Computed values

- Ca2 Rh4 Sb3 Sn1 in P-4m2, tetragonal: DFT-r2SCAN interband ε2 at 3 eV 7.2, interband ε2 at 5 eV 6.5
- La1 O4 Pa1 in R-3m, rhombohedral, temperature: 300: Boltzmann equation in r2SCAN orientation-averaged phonon thermal conductivity at 300 K from r²SCAN Boltzmann transport calculations 9.34 W/m·K, lattice thermal conductivity along the least conductive direction at 300 K (r2SCAN) 9.20 W/m·K, κL,max/κL,min at 300 K (r2SCAN, BTE) 1.06, mean fractional phonon linewidth at T = 300 K from r²SCAN Boltzmann transport calculations 1.94 %, wave-like tunneling fraction of the lattice thermal conductivity at 300 K from the Boltzmann transport equation with r2SCAN 3.24 %
- stannite-type Cu2CdSnTe4, p-type transport: r2SCAN with spin–orbit coupling (remark: The undoped crystal's own electrons and holes change the coefficient by 10 μV/K or more up to 10¹⁹ per cm³ at 300 K, up to 10²⁰ at 600 K and up to 10²⁰ at 900 K, and the second set's often at heavier doping and lower temperature too. Those values, of which some even have their sign reversed, hang on the gap, and on giving electrons and holes the same relaxation time. r2SCAN usually makes a gap too narrow. HSE06 gives these bands a gap of 0.51 eV) peak relaxation-time-normalized power factor at 300 K 4.7 ×10¹⁰ W/(m K² s), peak relaxation-time-normalized power factor at 600 K 17 ×10¹⁰ W/(m K² s), peak relaxation-time-normalized power factor at 900 K 35 ×10¹⁰ W/(m K² s)
- (100)-oriented As1 Ga1 Mg1 surface in C2, monoclinic, 11.1 Å film: DFT-PBEsol conduction band minimum below the vacuum level 4.4 eV
- Al4 Sb2 Sn1 Te1 in I-42m, tetragonal: r2SCAN+rVV10 ΔHf -0.2 eV atom⁻¹
- Pt1 Se2 in R-3m, rhombohedral: HSE06+D3 V/N 24 Å³ per atom [measured: Pt1 Se2 (P-3m1): volume = 20.18 Å³/atom (diffraction)]
- Mo7 Ta1 in R-3m, rhombohedral: DFT-r2SCAN cell parameter a 4.479 angstrom, unit-cell edge length c 21.94 angstrom, ρ 11.14 g/cc, mean NN distance 2.714 angstrom, separation of the closest pair of atoms 2.708 angstrom
- In3 Sn2 in P-3m1, trigonal: DFT-PBEsol lowest optical phonon frequency at Γ (imaginary shown as negative) 48.23 1/cm
- Cs1 Cu1 S4 in P212121, orthorhombic, substitutional nitrogen on the sulfur site, site 4a at 0.15 0.36 0.85: r2SCAN+rVV10 with HSE06 band edges ZPL (h⁺ capture at q = -1) 1.64 eV, relaxation energy for hole capture in charge state -1 0.52 eV, ⟨ħω⟩ (h⁺ capture, initial q = -1) 34 meV, lower-bound estimate of the Huang–Rhys parameter S for hole trapping in charge state -1 15.0, classical barrier for nonradiative hole capture in charge state -1 0.61 eV, peak photon energy emitted if hole capture by the -1 charge state is radiative 1.12 eV
- 1T-PtS2: TASK calculated band gap 1.0 eV [measured: band gap = 0.7 eV (powder, quoted from Hulliger)]
- C4H6Cl10Si4 in P-1, triclinic, at 2 GPa: HSE06+D3(BJ) (remark: without LO-TO splitting) highest-frequency Γ mode without LO–TO splitting 3123 1/cm
- C9H8MnO6 in P21, monoclinic: r2SCAN+rVV10 energy above the hull (EAH) 181 meV per atom, cohesion energy 5.15 eV atom⁻¹, ρ 1.96 g/cc
- Cd1 Cs1 Ho1 Te3 in Cmcm, orthorhombic, holmium-site vacancy: DFT-HSE06 (remark: 4f levels left out) (−/3−) transition level above the valence band 1.04 eV, (−/3−) transition level below the conduction band 1.16 eV
- Ba2CdH6 in P-3m1: DFT-PBEsol K0 45 GPa
- Ge1 P2 Sr1 in I-42d, tetragonal: DFT-r2SCAN electron occupation of the 4s subshell per germanium atom 1.2, mean energy of the filled germanium 4s states measured from the valence band edge -10.38 eV, electron occupation of the 4p subshell per germanium atom 2.5, electron occupation of the 3p subshell per phosphorus atom 4.1, mean energy of the filled phosphorus 3p states measured from the valence band edge -2.77 eV
- Ge1 Lu1 Ti1 in P4/nmm, tetragonal: DFT-r2SCAN net magnetic moment μ 0.2 μ_B/atom
- Al1 Cu2 Mn1 Te4 in I-42m, tetragonal: r2SCAN+rVV10 max. phonon frequency 311 1/cm, ⟨ωph⟩ 143 1/cm, Debye temperature from the first moment of the phonon density of states 274 K, maximum phonon gap width Δω_max 79 1/cm, ZPVE 26.5 meV per atom, heat capacity per unit mass at constant volume and 298 K 0.264 J/g·K
- Ba3 O9 Pb1 Zr2 in P-3m1, trigonal, -2.25% biaxial strain in the (0001) plane: DFT-r2SCAN lowest optical phonon frequency at Γ (imaginary shown as negative) 75.52 1/cm, mean high-frequency relative permittivity 4.598, zero-frequency electronic refractive index (directional average) 2.144, optical birefringence (extraordinary minus ordinary) 0.026
- cubic Si (100) covered by cubic Mg2Sn (110), coincidence cell 4: r2SCAN+rVV10 work of separation 1.58 J/m2, shortest distance across the interface 2.63 angstrom, interface dipole potential -0.744 eV
- Ca5Co2Sc2O12 in C2: r2SCAN+U Weiss temperature θW -2.3 K
- Ba2ZnS3 in Pnma: r2SCAN+rVV10 shifted to the HSE06 gap refractive index along the a axis at 589 nm 2.32, refractive index along the b axis at 589 nm 2.37, index of refraction along c at a wavelength of 589 nm 2.33
- As4 Be1 Hg1 Pb2 in I-42m, tetragonal, on the lattice of BeHgSn2As4: PET-MAD-S 1.6 (machine-learned potential) lowest optical phonon frequency at Γ (imaginary shown as negative) 36.56 1/cm
- rhombohedral CuCrO2 (1-102) grown on monoclinic Ga2O3 (100): r2SCAN+rVV10 with HSE06 band edges VBO (CuCrO2 − Ga2O3) 2.20 eV, CBO (CuCrO2 − Ga2O3) 1.29 eV
- hcp Sn in P63/mmc: DFT-PBEsol (remark: doubtful) electron-phonon resistivity at 300 K 13 micro-ohm cm [measured: Sn (phase not stated): resistivity = 11.5 μΩ cm (wire)]